Computed values

We ran an estimate of Eu²⁺'s light (r²SCAN+U ΔSCF and a learned potential's force constants) on Ba3Si4B4O17 (space group P1) and found that its estimated ΔE_Stokes(Eu²⁺) is 0.49 eV and its est. emission FWHM (Eu²⁺, 300 K) is 286 meV.

When fluorite-type SrBr2 is calculated with an estimate of Eu²⁺'s light (r²SCAN+U ΔSCF and a learned potential's force constants), the estimated ΔE_Stokes(Eu²⁺) is 0.11 eV and the est. emission FWHM (Eu²⁺, 300 K) is 127 meV.